Computed values

## orthorhombic AgCu2PS4 (Pmn21)
DFT-r2SCAN results
mass density: 4.43 g/cm^3
energy above the convex hull of competing phases: -2 meV atom⁻¹
cohesive energy: 3.57 eV per atom

## hexagonal Li3Tl7 (P63mc)
a learned potential, quasi-harmonic to first order, on a structure that the potential relaxed and DFT didn't results
mean linear thermal expansivity at room temperature calculated with a machine-learned force field (MLFF): 32.4 ppm/K
MLIP-predicted mode-averaged Gruneisen parameter at room temperature: 1.91
(∂P/∂T)_V at room temperature from a machine-learned interatomic potential: 3.21 MPa/K
αa(300 K) from a machine-learned interatomic potential: 31.7 ppm/K
b-axis CTE at room temperature (ML potential): 31.7 ppm/K
thermal expansion coefficient along the c axis at room temperature from a machine-learned potential: 33.8 ppm/K

## anatase titanium dioxide (I41/amd)
DFT-PBE results
conduction-band effective mass: 0.60 m_e
measured: electron mass 1 m_e (anatase, smallest effective mass, slightly oxygen-deficient)

## rhombohedral KLaTe2 (R-3m)
DFT-PBEsol results
volume per atom: 37.7 A^3/atom
measured: volume 38.36 Å³/atom (diffraction)

## trigonal ordered Ta0.5Nb0.5S2 (P-3m1)
DFT-r2SCAN results
total solar absorptance of a smooth, flat surface: 57 %
plasmonic figure of merit −ε′/ε″ at 633 nm: 0.10
optical reflectivity at a wavelength of 633 nm: 44 %
visible light transmission (VLT) at 10 nm film thickness: 63 %
absolute reflectance anisotropy between polarizations at 633 nm: 30 points
ωp,mid/ωp,max (principal values): 1

## orthorhombic Y2PF3 (Cmmm), P = 2 GPa
PET-MAD-S 1.6 (machine-learned potential) results
lowest Γ-point phonon frequency excluding acoustic modes (imaginary reported as negative): -37.94 cm-1

## full-Heusler Fe2TiSi
DFT-r2SCAN results
mass density: 6.93 g/cm^3
energy above the convex hull of competing phases: -39 meV atom⁻¹
cohesive energy: 5.20 eV per atom

## monoclinic La2UBi3 (C2/m)
DFT-PBE results
mass density: 8.94 g/cm^3
energy above the convex hull of competing phases: 67 meV atom⁻¹
cohesive energy: 4.38 eV per atom
N(EF): 0.64 per eV per atom

## tetragonal lithium calcium germanate (I-42m), (001) plane strained biaxially by +1.5%
PET-OMat-S (machine-learned potential) results
volume per atom: 11.3 A^3/atom
measured: unstrained Li2CaGeO4 (I-42m): volume 10.89 Å³/atom (diffraction)

## tetragonal ZrRu2Si2 (I4/mmm)
DFT-r2SCAN results
ΔEf: -0.84 eV per atom

## tetragonal Li5AsF2 (P4/nmm)
DFT-r2SCAN results
ΔEf: -1.92 eV per atom

## cubic ordered Mg0.75Zn0.25O (Pm-3m), (001) plane strained biaxially by -2%
DFT-r2SCAN results
conduction-band effective mass: 0.31 m_e

## Rh6Ga3Si (Pmn21)
DFT-r2SCAN results
mass density: 10.51 g/cm^3
energy above the convex hull of competing phases: 22 meV atom⁻¹
cohesive energy: 5.25 eV per atom
N(EF): 0.42 per eV per atom

## orthorhombic Sr2ScRh3 (Immm)
DFT-r2SCAN results
volume per atom: 23.5 A^3/atom

## rhombohedral titanium trichloride (R-3c)
DFT-PBE results
magnetic moment: 0.25 μB/atom

## B2 nickel monoaluminide, P = 5 GPa
DFT-PBEsol results
volume per atom: 11.4 A^3/atom
measured: NiAl (Pm-3m) at ambient pressure: volume 11.96 Å³/atom (diffraction)

## tetragonal Lu2Pd4ZnIn (P4/mmm)
DFT-PBE results
mass density: 10.84 g/cm^3
energy above the convex hull of competing phases: 18 meV atom⁻¹
cohesive energy: 4.10 eV per atom
N(EF): 0.53 per eV per atom

## tetragonal RbCu4PoS2 (P4mm)
DFT-r2SCAN results
volume per atom: 20.5 A^3/atom

## hexagonal Y2ScH3Te3 (P-6m2)
r2SCAN+rVV10 results
magnetic moment: 0.00 μB/atom

## monoclinic Ag2MgHfS4 (P2/m)
r2SCAN+rVV10 results
ΔEf: -1.09 eV per atom

## cristobalite-type BPO4 (I-4), +1% biaxial strain in the (100) plane
HSE06@PBE results
calculated E_gap: 9.44 eV

## triclinic KSi2BO6 (P1)
DFT-r2SCAN results
ΔEf: -2.79 eV per atom

## orthorhombic Pr2SiB5 (Cmmm)
DFT-PBE results
remark: 4f levels left out
calculated E_gap: 0.00 eV

## triclinic Na7Al3O8 (P-1)
r2SCAN+rVV10 results
magnetic moment: 0.00 μB/atom